Computed values

r²SCAN with HSE06 band edges run on YIr on CdS(000-1) (remark: this method failed its lab check) finished: n-type SBH = 0.48 eV, p-type SBH = 1.68 eV
PBEsol run on Ge1 Sc1 Zn1 (P63/mmc) finished: density of states N(E) averaged over approximately E_F ± 0.4 eV = 0.246 states/eV per atom
r2SCAN run on Al1 Ti2 W1 (Fm-3m) finished: elastic shear modulus = 62.0 GPa, E = 165 GPa, Poisson's ratio = 0.33, ρ_calc = 8.00 g/cm^3, bulk modulus under hydrostatic loading = 166 GPa, universal anisotropy index A^U = 0.11
r2SCAN run on Ru3PtAl4 (R-3m) finished: optical reflectivity R at 450 nm = 43 %, optical reflectivity R at 550 nm = 39 %, optical reflectivity R at 633 nm = 34 %, optical reflectivity R at 650 nm = 33 %
r2SCAN run on F1 Ni1 Sb1 (Pmn21) finished: net spin moment = 0.00 μB/atom
r2SCAN run on K2UW2O10 (Pnma) finished: electron effective mass m_e* along the b direction = 4.2 m_e, c-axis electron effective mass = 28 m_e
LDA run on h-BN (P63/mmc), Co substituting for B, 1 in 24 finished: total magnetic moment per cell = 4 μB, maximum site-projected spin moment = 2.579 μB
r2SCAN run on Au1 Gd1 Pb1 (F-43m) finished: total DOS at the Fermi energy calculated with SOC = 0.06 per eV per atom
r²SCAN+U+rVV10 run on saltonseaite (K3NaMnCl6) finished: elastic shear modulus = 13.9 GPa, E = 34.7 GPa, Poisson's ratio = 0.25, ρ_calc = 2.39 g/cm^3, bulk modulus under hydrostatic loading = 23.4 GPa, universal anisotropy index A^U = 0.04
r²SCAN+U run on Na2V3O5(PO4)2 (Pccn) finished: m_h* (∥ b) = 21 m_e, effective hole mass parallel to a = 27 m_e
r2SCAN run on spinel Co3S4 finished: largest on-site spin moment (sphere-integrated) = 2.00 μB
r2SCAN run on Ge2 Pd1 Zr6 (P-62m) finished: C11 = 211 GPa, C12 = 84.6 GPa, C13 = 89.2 GPa, C33 = 173 GPa, C44 = 67.8 GPa
r2SCAN run on N4 Sr1 Ti2 Zn1 (P213) finished: ρ_calc = 4.45 g/cm^3, E_coh per atom = 5.23 eV per atom
PBEsol run on Ag1 Pd5 Se1 (P4/mmm) finished: bulk modulus = 164 GPa
PBEsol run on Al1 O3 Sn1 (P-31m) finished: bulk modulus = 109 GPa
PBEsol run on N1 Zr1 (P-62m) finished: density of states N(E) averaged over approximately E_F ± 0.4 eV = 0.575 states/eV per atom
anisotropic Eliashberg theory in r²SCAN run on Ba2Ni2Cu (P-3m1), spin-orbit: if heavy finished: anisotropic Eliashberg T_c (r2SCAN, with any spin-orbit correction) = 0.0 K
an estimate of Ce³⁺'s light (r²SCAN+U ΔSCF and a learned potential's force constants) run on Ca1 N2 Si1 (Pca21) finished: Ce(III) luminescence Stokes shift (est.) = 0.36 eV, estimated FWHM of each of the two Ce³⁺ emission bands at 300 K = 246 meV
r2SCAN run on Mg3 Pt4 Si2 (C2/m) finished: C46 = -5.7 GPa
r²SCAN+rVV10 shifted to the HSE06 gap run on C10H22N4O10 (C2) finished: E_onset (direct absorption, α = 1/μm) = 4.50 eV, calculated onset energy in excess of the band gap E_g = 0.06 eV, E_onset (direct absorption, α = 10/μm) = 4.51 eV, direct optical absorption coefficient α at λ = 589 nm = 0.00 per μm, ideal solar cell efficiency for a 0.5 μm thick absorber with direct absorption only = 0.0 %
HSE06 run on Cd2 Fe1 Hg1 Te4 (Pmm2), +2.25% uniaxial strain along [010] finished: maximum site-projected spin moment = 3.639 μB, elastic strain energy = 2.255 meV/atom, uniaxial stress σ (positive in tension) = 0.948 GPa
r2SCAN run on In3 Sr3 Zn2 (Cmcm) (remark: metallic, and in good metals electrons carry most of the heat) finished: ratio of bulk to shear moduli (K/G) = 1.73, v_l = 3.53 km/s, shear wave velocity = 2.01 km/s, Debye velocity = 2.24 km/s, Debye temperature θ_D = 217 K, minimal lattice thermal conductivity (k_min) = 0.45 W m⁻¹ K⁻¹
r2SCAN run on B2AsP (I-42d) (remark: signs depend on the cell's orientation) finished: ionic contribution to the electro-optic coefficient r63 = 0.16 pm/V, ionic contribution to the electro-optic coefficient r41 = 0.17 pm/V
r2SCAN run on Hg1 S2 Zn1 (P-4m2), (001) surface plane, half a layer of Hg termination above S finished: calculated surface bandgap E_g = 0.91 eV
r²SCAN+rVV10 run on Ca1 Cu1 I2 O1 (P-3m1) finished: ΔE_f = -1.17 eV per atom
r2SCAN run on Dy1 Ir2 Si2 (P4/nmm) finished: Dy 5d orbital occupancy per atom = 2.1, centroid of the occupied Dy 5d PDOS (E_F = 0) = -3.06 eV, Ir 5d orbital occupancy per atom = 8.1, centroid of the occupied Ir 5d PDOS (E_F = 0) = -3.52 eV, Si 3p orbital occupancy per atom = 2.8, centroid of the occupied Si 3p PDOS (E_F = 0) = -4.36 eV
MACE-MPA-0 (machine-learned potential) run on elpasolite Cs2KCuF6, -1.6% biaxial strain in the (111) plane (remark: without LO-TO splitting) finished: highest-frequency Γ mode without LO–TO splitting = 454 cm-1
r2SCAN run on In11 Mg1 Sr1 (C2/m) finished: V/N = 27.2 Å^3/atom
r²SCAN+rVV10 run on Na1 Rh1 Te2 (P-3m1) finished: convex hull distance ΔE_hull = 10 meV/atom, E_coh per atom = 3.68 eV per atom, ρ_calc = 6.40 g/cm^3, DFT+SOC formation energy = -0.676 eV per atom
r2SCAN run on Pd1 Sb1 Y1 (P63mc) finished: Pd–Sb nearest-neighbor distance = 2.76 Å, Y–Pd nearest-neighbor distance = 2.91 Å
r2SCAN run on Bi1 I5 K2 O15 (Aem2) finished: I–O nearest-neighbor distance = 1.80 Å, Bi–O nearest-neighbor distance = 2.38 Å, K–O nearest-neighbor distance = 2.76 Å
r2SCAN run on Pt3AgZn4 (Pmmm) finished: bare conduction-electron plasma energy E_p = 7.15 eV, lowest of the three principal unscreened plasma energies = 5.95 eV, lowest bulk plasmon energy = 17.37 eV, quasi-static Q_LSPR (−ε_1/ε_2) at 633 nm = 0.76, solar absorptance α_s (opaque) = 29 %, visible light transmittance of a 10 nm film = 38 %